DFT results

Compound	Symmetry	measured	Method	V/N [Å³/atom]
La2O6W	No. 121	La2O6W (Pmn21): volume = 15.04 Å³/atom (298 K, diffraction)	r2SCAN	16.6
LiMnO4Sb	No. 129	-	r2SCAN+U	11.7
Ta2VMoC2	P3m1	-	PBEsol	12.5
gallium antimonate (GaSbO4)	No. 109	-	r2SCAN+rVV10	10.7
B2C6La	No. 47	-	r2SCAN	11.3
Ba2BrN	No. 12	-	PET-OMAD-S (machine-learned potential)	28.5
AsCsMoO6	No. 70	-	PBE0	16.9
La2Ru2Al	Cmce	-	r2SCAN	22.2